Simulation summary

DFT-r2SCAN predicts that Zr2PdPtAl2 intermetallic (space group P-6m2) has a bulk modulus K of 143 GPa.
r2SCAN+rVV10 gives PtY8Sb3Te4 (space group R-3m) a bulk modulus K of 63 GPa.
DFT-r2SCAN gives MgTiCu4Al2 intermetallic (space group P4/mmm) a bulk modulus K of 123 GPa.
In the lab, TaP (I41md) shows a bulk modulus of 225 GPa (synchrotron XRD in a diamond anvil cell). PET-OMAD-S (machine-learned potential) predicts that TaP (space group P63/mmc) has a bulk modulus K of 164 GPa.
DFT-r2SCAN predicts that HfNiPt intermetallic (space group P4/nmm) has a bulk modulus K of 198 GPa.
r2SCAN+rVV10 gives In4CdSb4S (space group R3m) a bulk modulus K of 47 GPa.
r2SCAN+U gives the beryllium chromium oxide Be15Cr2O18 (space group P-31m) a bulk modulus K of 212 GPa.
DFT-r2SCAN predicts that Mo2AlSi (space group P4mm) has a bulk modulus K of 207 GPa.
DFT-r2SCAN predicts that Ba6N3Br2F (space group C2/m) has a bulk modulus K of 43 GPa.
DFT-r2SCAN predicts that kesterite-type ZnCu2SiSe4 has a bulk modulus K of 71 GPa.
In experiments on LiN3 (C2/m), the bulk modulus is 19.1 GPa (equation of state). DFT-PBEsol predicts that the lithium nitride LiN3 (space group C2/m) has a bulk modulus K of 37 GPa.
r2SCAN+rVV10 predicts that TiP-type ZrAs has a bulk modulus K of 129 GPa.
DFT-r2SCAN predicts that La2AuGa7 intermetallic (space group P4mm) has a bulk modulus K of 80 GPa.
r2SCAN+rVV10 gives C22H28F2O9 (space group C2) a bulk modulus K of 14 GPa.
DFT-r2SCAN gives Nb3VMo intermetallic (space group C2/m) a bulk modulus K of 174 GPa.
EAM (force field) gives WCu2Al intermetallic (space group P4mm) a bulk modulus K of 110 GPa.